Simulation summary

Crystal  Symmetry  Case  Method  Result  observed
RhPdCuGa  F-43m  -  DFT (r2SCAN)  ΔE_hull 9 meV/atom; cohesive energy (E_coh) 4.55 eV per atom; total density of states (TDOS) at EF 0.19 per eV per atom; bare Sommerfeld coefficient 1.80 mJ/(mol K²); mass per unit volume 10.67 g cm⁻³  -
orthorhombic Ca₃Ga₂Sb₄  Pnnm  -  r²SCAN+rVV10  ΔE_hull 30 meV/atom; cohesive energy (E_coh) 3.44 eV per atom; total density of states (TDOS) at EF 0.015 per eV per atom; bare Sommerfeld coefficient 0.36 mJ/(mol K²); mass per unit volume 4.80 g cm⁻³; formation energy with SOC -0.790 eV per atom  -
CoSn2  I4/mcm  -  PBEsol+DMFT  γel 4.728 mJ/(mol K²)  -
trigonal V₄ZrS₁₀  P3̄m1  fixed Hf₄ZrS₁₀ cell  PBEsol+DMFT  γel 203.4 mJ/(mol K²)  -
tetragonal Ti₅MoRu₄  P4/mmm  -  PBEsol+DMFT  γel 14.07 mJ/(mol K²)  -
orthorhombic BaLaAuTe₃  Cmcm  -  DFT (PBEsol)  softest optical mode frequency at q = 0 (negative if unstable) 24.19 cm⁻¹; orientation-averaged linear thermal expansion coefficient αL(300 K) 17.62 ppm/K; overall Grueneisen parameter (T = 300 K) 1.578; constant-pressure heat capacity at 300 K 150.78 J/(mol K); absolute entropy at 298.15 K 300.36 J/(mol K)  -
trigonal HfNi₂As₂(112̄0) surface  P3̄m1  film 3.9 angstroms in thickness  PBEsol+DMFT  γel 18.440 mJ/(mol K²)  -
rhombohedral Zr₅C₃N₂  R3̄m  -  PET-MAD, by thermodynamic integration  melting point predicted by a universal machine-learning interatomic potential 3467 K; heat of fusion by a universal potential 668 kJ/mol; volume change on fusion calculated with a universal interatomic potential 16.6 %  -
Ag₃Sn with zinc occupying 2 out of 18 silver sites and aluminum occupying 3 out of 6 tin sites  -  -  DFT (r2SCAN)  (V_compound − V_elements)/V_elements -3.43 %; energy of formation ΔEf -0.0140 eV/atom; energy above competing phases 0.0038 eV/atom  -
Sr3Ag2Fe2O5Se2  I4/mmm  -  DFT (r2SCAN)  S_vib at 50 K 55 J/(mol K); S_vib at 100 K 153 J/(mol K); S_vib at 200 K 316 J/(mol K); S_vib at 298 K 434 J/(mol K); S_vib at 600 K 662 J/(mol K); S_vib at 1000 K 837 J/(mol K)  -
hexagonal Hf₂S (dihafnium sulfide)  P6₃/mmc  -  DFT (r2SCAN)  Cv (T = 50 K) 21.3 J/(mol K); Cv (T = 100 K) 45.3 J/(mol K); Cv (T = 200 K) 63.9 J/(mol K); Cv (T = 298 K) 69.3 J/(mol K); Cv (T = 600 K) 73.5 J/(mol K); Cv (T = 1000 K) 74.4 J/(mol K)  -
palmierite-type strontium phosphate (Sr3(PO4)2)  -  -  DFT (r2SCAN)  density ρ at T = 300 K 4.44 g cm⁻³; bulk modulus without zero-point or thermal effects 96 GPa; bulk modulus at 0 K 92 GPa; bulk modulus at 300 K 88 GPa; isobaric heat capacity at 300 K 235 J/(mol K); specific heat c at T = 300 K 0.520 J/g·K  density = 4.53 g/cm³ (trigonal), bulk modulus = 89.5 GPa (powder, room-temperature synchrotron XRD in multianvil press to 20 GPa)